First-principles data

SrTiH$_4$ (space group R$\bar{3}$m, no. 166), under 8 GPa / DFT-PBEsol / cell volume per atom: 9.4 Å³/atom
SrNbSbO$_6$ (space group P$\bar{3}$1c, no. 163) / DFT-r2SCAN / cell volume per atom: 14.5 Å³/atom
Pd$_8$AgAu (space group P2/m, no. 10) / DFT-r2SCAN / cell volume per atom: 15.4 Å³/atom
RhPd$_4$Cu$_5$ (space group P4/mmm, no. 123) / DFT-r2SCAN / cell volume per atom: 13.2 Å³/atom
TiSn$_9$O$_{20}$ (space group C2/m, no. 12) / DFT-r2SCAN / cell volume per atom: 11.9 Å³/atom
BaPdInAl$_2$ (space group I4mm, no. 107) / SG4 / cell volume per atom: 23.2 Å³/atom
Cd$_5$Be$_3$S$_7$Te (space group Cm, no. 8) / MACE-MPA-0 (machine-learned potential) / cell volume per atom: 22.1 Å³/atom
rock salt tin antimonide (space group Fm$\bar{3}$m, no. 225) / vdW-DF2 / cell volume per atom: 33.8 Å³/atom [experiment: volume = 28.79 Å³/atom (diffraction)]
Cu$_5$Ge (space group R32, no. 155), ε$_{biax}$ = +2.4% in the (0001) plane / DFT-r2SCAN / cell volume per atom: 12.4 Å³/atom
Mg2ZnO3 (space group Immm), +0.8% uniaxial strain along [001] / DFT-r2SCAN / cell volume per atom: 9.5 Å³/atom
Ga$_5$N$_2$As$_3$ (space group I$\bar{4}$m2, no. 119) / r2SCAN-L / cell volume per atom: 17.6 Å³/atom
Cs$_3$AuF$_2$ (space group Pmc2$_1$, no. 26) / r2SCAN+rVV10 / cell volume per atom: 31.5 Å³/atom
BaZnOS (space group P3m1) / DFT-r2SCAN / cell volume per atom: 21.4 Å³/atom [experiment: BaZnOS (Cmcm): volume = 19.47 Å³/atom (240 K, diffraction)]
Pb$_3$SnSe$_4$ (space group P4/mmm, no. 123) / r2SCAN+rVV10 / cell volume per atom: 28.4 Å³/atom
Mg$_3$ZnS$_4$ (space group R$\bar{3}$m, no. 166) / DFT-r2SCAN / cell volume per atom: 17.2 Å³/atom
Rb$_3$KI$_4$ (space group Cmmm, no. 65) / DFT (LDA) / cell volume per atom: 42.7 Å³/atom
Sc$_2$Pd$_5$Au$_5$ (space group C2/m, no. 12) / DFT-r2SCAN / cell volume per atom: 16.5 Å³/atom
Ca4BiTe2I (space group I4/mmm) / r2SCAN+rVV10 / cell volume per atom: 32.9 Å³/atom
CoTa$_2$O$_7$ (space group C2/c, no. 15) / r2SCAN+U+rVV10 / cell volume per atom: 11.3 Å³/atom
YTi2S4I (space group P4/mmm), -2% biaxial strain in the (001) plane / PET-OMAD-S (machine-learned potential) / cell volume per atom: 23.9 Å³/atom
In$_3$S$_4$ (space group C2/m, no. 12) / DFT-r2SCAN / cell volume per atom: 23.1 Å³/atom [experiment: In3S4 (Fd-3m): volume = 22.02 Å³/atom (diffraction)]
Au$_2$Cu (space group C2/m, no. 12) / BEEF-vdW / cell volume per atom: 16.6 Å³/atom
PtTiSe$_4$ (space group P2/m, no. 10) / r2SCAN+rVV10 / cell volume per atom: 22.1 Å³/atom
rhodium(III) fluoride (RhF$_3$) (space group R$\bar{3}$c, no. 167) / DFT-r2SCAN / cell volume per atom: 11.7 Å³/atom [experiment: volume = 11.64 Å³/atom (diffraction)]
Ti$_2$Co$_2$In (space group P4/mbm, no. 127) / DFT-r2SCAN / cell volume per atom: 14.7 Å³/atom
SrMg$_4$Ga$_2$ (space group Cmmm, no. 65) / DFT-r2SCAN / cell volume per atom: 23.7 Å³/atom
ScMgPtAg (space group F$\bar{4}$3m, no. 216) / DFT-r2SCAN / cell volume per atom: 17.6 Å³/atom
Mg16RhSn15O48 (space group R3) / r2SCANh / cell volume per atom: 11.1 Å³/atom
V$_5$Ru (space group Cmmm, no. 65) / SevenNet-0 (machine-learned potential) (remark: doubtful: it relaxed to a cell whose proportions differ from the given one's by over 8%) / cell volume per atom: 13.4 Å³/atom
Sc$_4$TiVNi$_6$ (space group C2/m, no. 12) / HISS / cell volume per atom: 14.8 Å³/atom
gamma-caesium lead triiodide / r2SCAN+D3 / cell volume per atom: 47.4 Å³/atom [experiment: volume = 47.46 Å³/atom (295 K, diffraction)]
BaPd$_4$P$_2$ (space group Cmmm, no. 65) / DFT-r2SCAN / cell volume per atom: 19.2 Å³/atom